{"formula": "MoRu2V8", "sg": "C2/m", "xc": "r²SCAN", "plasma frequency [eV]": 4.75, "rms Fermi velocity [×10⁵ m/s]": 4.44, "resistivity times mean free path [×10⁻¹⁶ Ω m²]": 10.7, "lowest plasma frequency [eV]": 4.49, "highest plasma frequency [eV]": 5.01, "resistivity times mean free path along best axis [×10⁻¹⁶ Ω m²]": 9.99}
{"formula": "TaRuIrGa", "sg": "I-4m2", "xc": "r²SCAN", "bulk modulus [GPa]": 267}
{"formula": "LiPuF4", "sg": "I41/a", "xc": "r2SCAN+U", "field gradient Vzz (Li) [×10²¹ V/m²]": 0.067, "field gradient's asymmetry (Li)": 0.48, "quadrupole coupling size (Li) [MHz]": 0.065, "highest NQR line (Li) [MHz]": 0.034, "field gradient Vzz (F) [×10²¹ V/m²]": -3.20, "field gradient's asymmetry (F)": 0.24}
{"formula": "InGaSSe", "sg": "P3m1", "case": "sheet, 4 layers", "xc": "HSE06+D3", "cleavage energy [J/m²]": 0.20}
{"formula": "amorphous Ta-Ti-O (cation ratio Ta:Ti = 82:18)", "xc": "r2SCAN+rVV10", "remark": "a learned potential made the glass; this method failed its lab check; its conductivities tend to be low", "Allen-Feldman thermal conductivity (100 K) [W/(m K)]": 0.360, "Allen-Feldman thermal conductivity (150 K) [W/(m K)]": 0.486, "Allen-Feldman thermal conductivity (200 K) [W/(m K)]": 0.577, "Allen-Feldman thermal conductivity (250 K) [W/(m K)]": 0.644, "Allen-Feldman thermal conductivity (400 K) [W/(m K)]": 0.760, "Allen-Feldman thermal conductivity (500 K) [W/(m K)]": 0.799}
{"formula": "Ba2LaUO6", "sg": "R-3", "xc": "HSE", "sizes of the largest moments within atomic spheres (U) [μB]": 0.89}
{"formula": "CsF8Re", "sg": "P4/nmm", "xc": "r²SCAN", "electron density of states mass [m_e]": 19, "effective density of conduction states at 300 K [per cm³]": 2.1e+21, "distance to the next conduction band [eV]": 0.00, "hole density of states mass [m_e]": 38, "effective density of valence states at 300 K [per cm³]": 5.8e+21, "distance to the next valence band [eV]": 0.00}
{"formula": "Ga2SSeTe", "sg": "Cc", "xc": "r2SCAN+rVV10", "energy above hull [meV/atom]": 62, "cohesive energy [eV/atom]": 3.45, "density [g/cm³]": 4.97, "formation energy with spin-orbit coupling [eV/atom]": -0.580}
{"formula": "S6Sr2Tl3U", "sg": "C2/m", "xc": "r2SCAN+rVV10", "energy above hull [meV/atom]": 0.0, "cohesive energy [eV/atom]": 4.45, "density [g/cm³]": 6.07, "formation energy with spin-orbit coupling [eV/atom]": -1.473}
{"formula": "BaSb3", "sg": "C2/m", "case": "(001) surface, ending in Ba over Sb", "xc": "r2SCAN+rVV10", "work function [eV]": 2.82}
{"formula": "C30H30Er2N2O16", "sg": "P-1", "xc": "r2SCAN+rVV10", "elastic constant (C24) [GPa]": 1.7, "elastic constant (C25) [GPa]": 0.8, "elastic constant (C26) [GPa]": 12.9, "elastic constant (C34) [GPa]": -1.9, "elastic constant (C35) [GPa]": 0.5, "elastic constant (C36) [GPa]": -11.6}
{"formula": "AlGaZn", "sg": "P3m1", "xc": "r²SCAN", "logarithmic mean energy of the phonons that couple in r2SCAN [meV]": 11.5, "London penetration depth without defects in r2SCAN [nm]": 23, "coherence length without defects in r2SCAN [nm]": 297, "spread of the superconducting gap over the Fermi surface in r2SCAN [%]": 23, "product of λ and the phonons' mean square energy in r2SCAN [meV²]": 216}
{"formula": "TiCo", "sg": "Pm-3m", "xc": "optB88-vdW", "net magnetic moment [μB per atom]": 0.22}
{"formula": "amorphous zirconium hafnium aluminum yttrium oxide (Zr0.36Hf0.26Al0.23Y0.15O1.81)", "xc": "r2SCAN+rVV10", "remark": "a learned potential made the glass", "density [g/cm³]": 6.01}
{"formula": "rhombohedral AgBiSe2", "sg": "R-3m", "xc": "HSE", "electronic permittivity": 17.0, "refractive index": 4.12, "birefringence": 0.501, "reflectance below the gap": 0.371, "electronic polarisability [Å³ per formula unit]": 20.0}
{"formula": "Al2MgS4", "sg": "R-3m", "xc": "HSE06+D3(BJ)", "formation energy [eV per atom]": -1.44}
{"formula": "Lu2MgOY", "sg": "P4/mmm", "xc": "HSE", "remark": "doubtful: it includes the strain energy of another functional's geometry", "formation energy [eV per atom]": -1.18}
{"formula": "AgIn6Y", "sg": "Cmmm", "xc": "r²SCAN", "resistivity times mean free path along worst axis [×10⁻¹⁶ Ω m²]": 15.5}
{"formula": "O6PbRuTe", "sg": "P312", "case": "under an applied pressure of 5 GPa", "xc": "LAK", "largest spin moment on one atom [μB]": 1.536}
{"formula": "MgIn2HfO6", "sg": "R-3", "case": "on the lattice of MgLa2HfO6", "xc": "r²SCAN", "computed smallest direct gap [eV]": 2.327}
{"formula": "full-Heusler AuBa2Sb", "xc": "HSE06 + SOC", "undoped Seebeck coefficient with scattering by density of states (600 K) [μV/K]": -352, "undoped Seebeck coefficient with scattering by density of states (900 K) [μV/K]": -213}
{"formula": "YFeO3", "sg": "P4mm", "xc": "GGA-PBEsol", "remark": "not the ground state", "density of states within about 0.2 eV of the Fermi level [states/eV per atom]": 0.500, "spin polarisation near the Fermi level [%]": -58.51, "largest spin moment on one atom [μB]": 3.610, "energy relative to the R-3c structure [meV/atom]": 171.5}
{"formula": "P3Pd2Pt2Sr2", "sg": "I-4m2", "xc": "r²SCAN", "interband ε2 (0.5 eV)": 26, "interband ε2 (0.75 eV)": 18, "interband ε2 (1 eV)": 25, "interband ε2 (1.25 eV)": 21, "interband ε2 (1.5 eV)": 15, "interband ε2 (2 eV)": 16}
{"formula": "amorphous hafnium tungsten barium oxide (Hf0.5W0.27Ba0.23O2.04)", "xc": "r2SCAN+rVV10", "remark": "a learned potential made the glass", "density [g/cm³]": 7.37}
{"formula": "Na3In2GaO6", "sg": "C2/m", "xc": "GGA-PBEsol", "shear modulus (Hill average) [GPa]": 47.11, "Young's modulus (Hill average) [GPa]": 122.4, "Poisson's ratio (Hill average)": 0.299}
{"formula": "Co2HfSi2", "sg": "I4/mmm", "case": "(100)-plane biaxial strain: +1.5%", "xc": "r²SCAN", "density of states within about 0.2 eV of the Fermi level [states/eV per atom]": 0.423, "Drude plasma energy (mean over directions) [eV]": 4.475, "resistivity times mean free path, ρλ (mean over directions) [10⁻¹⁶ Ω m²]": 12.94, "energy relative to the unstrained cell [meV/atom]": 6.724, "mean in-plane stress, positive in tension [GPa]": 5.414}
{"formula": "AlCu4S4", "sg": "I-42m", "xc": "r²SCAN", "shear modulus [GPa]": 31.7, "Young's modulus [GPa]": 83.8, "Poisson ratio": 0.32, "density [g/cm³]": 4.45, "hydrostatic bulk modulus [GPa]": 79.5, "universal anisotropy index": 0.53}
{"formula": "SrRuO3", "sg": "C2/m", "xc": "HSE", "computed band gap [eV]": 1.77, "experiment": "SrRuO3 (Pnma): band gap = 0 eV (a metal, no gap)"}
{"formula": "MgCdZn2Te4", "sg": "I-42m", "xc": "r²SCAN", "remark": "signs depend on the cell's orientation", "second-harmonic coefficient (d14) [pm/V]": 39.2}
{"formula": "alpha-B", "sg": "R-3m", "case": "(0001)-plane biaxial strain: -1.2%", "xc": "r²SCAN", "lowest optical phonon at the zone centre (negative if imaginary) [cm⁻¹]": 490.0, "mean electronic relative permittivity": 9.063, "long-wavelength refractive index (mean over directions)": 3.010, "experiment": "unstrained B (beta-rhombohedral, R-3m): electronic permittivity = 8.4 (polycrystal, short-wavelength side of the 21 um absorption band); unstrained B (phase not stated): refractive index = 3.4"}
{"formula": "Ac2CdO4", "sg": "I4/mmm", "case": "in the unit cell of MgAc2O4", "xc": "r²SCAN", "lowest optical phonon at the zone centre (negative if imaginary) [cm⁻¹]": -168.6}
{"formula": "LaMnSi2", "sg": "Cmcm", "xc": "r²SCAN", "absorption of a small sphere in water (400 to 700 nm) [μm²/μm³]": 15, "absorption of a small sphere in water (700 to 1350 nm) [μm²/μm³]": 5.2}